DFT results

With r²SCAN, we obtain for LiTbCu2P2 [P-3m1] a bulk resistivity at room temperature of 37.0 micro-ohm cm.
Calculations on Zr3Ni4Ge4 [Immm] with r²SCAN yield a bulk resistivity at room temperature of 45.0 micro-ohm cm.
Calculations on ScZr2 [Cmcm] with r²SCAN yield a bulk resistivity at room temperature of 53.0 micro-ohm cm.
With r²SCAN, we obtain for CuBe2 [Fd-3m] a bulk resistivity at room temperature of 4.8 micro-ohm cm.
Calculations on ZnSc4Zr [P4/mmm] with GGA-PBEsol yield a bulk resistivity at room temperature of 74.2 micro-ohm cm.
With GGA-PBEsol, we obtain for Rh2CuSi [P4/mmm] a bulk resistivity at room temperature of 7.9 micro-ohm cm.
Calculations on PdAuAgIn [P4_2/mmc] with r²SCAN yield a bulk resistivity at room temperature of 7.9 micro-ohm cm.
Calculations on VIrGa [I4mm] with r²SCAN yield a bulk resistivity at room temperature of 38.8 micro-ohm cm.
Calculations on Hf4C3O [Cmmm] with GGA-PBEsol yield a bulk resistivity at room temperature of 14.0 micro-ohm cm.
With r²SCAN, we obtain for ordered Sr0.5Ca0.5GaSi [P6_3/mmc] a bulk resistivity at room temperature of 110.0 micro-ohm cm.
With r²SCAN, we obtain for MgRh4Zn2Si [P4/mmm] a bulk resistivity at room temperature of 4.6 micro-ohm cm.
Calculations on hexagonal MoP with r²SCAN yield a bulk resistivity at room temperature of 11.0 micro-ohm cm.
With r²SCAN, we obtain for Nb2CTeS [P3m1] a bulk resistivity at room temperature of 140.0 micro-ohm cm.
With r²SCAN, we obtain for YAgCu [I4mm] a bulk resistivity at room temperature of 14.0 micro-ohm cm.
Calculations on TiRuPt [P6_3/mmc] with GGA-PBEsol yield a bulk resistivity at room temperature of 31.3 micro-ohm cm.
With r²SCAN, we obtain for BaMgZn2Al2 [P-3m1] a bulk resistivity at room temperature of 30.4 micro-ohm cm.
With r²SCAN, we obtain for Mg2Rh [I4/mmm] a bulk resistivity at room temperature of 6.1 micro-ohm cm.
When NbB2 (P6/mmm) is measured, the resistivity is 32 μΩ cm (hexagonal). Calculations on AlB2-type NbB2 [P6/mmm] with r²SCAN yield a bulk resistivity at room temperature of 9.9 micro-ohm cm.
With GGA-PBEsol, we obtain for Zr2AuCu [I4/mmm] a bulk resistivity at room temperature of 26.5 micro-ohm cm.
Calculations on Zr2Zn2In [Cmmm] with r²SCAN yield a bulk resistivity at room temperature of 36.6 micro-ohm cm.
Measurements on Ti2AlC (P63/mmc) find a resistivity of 36 μΩ cm (295 K). Calculations on Ti2AlC MAX phase [P63/mmc] with r²SCAN yield a bulk resistivity at room temperature of 11.0 micro-ohm cm.
With PBEsol with spin–orbit coupling, we obtain for La4Sb3 [I-43d] a bulk resistivity at room temperature of 160.0 micro-ohm cm.
With r²SCAN, we obtain for HoPtAs [P63/mmc] a bulk resistivity at room temperature of 45.0 micro-ohm cm.
With GGA-PBEsol, we obtain for Ti2InSb3 [P-4m2] a bulk resistivity at room temperature of 42.9 micro-ohm cm.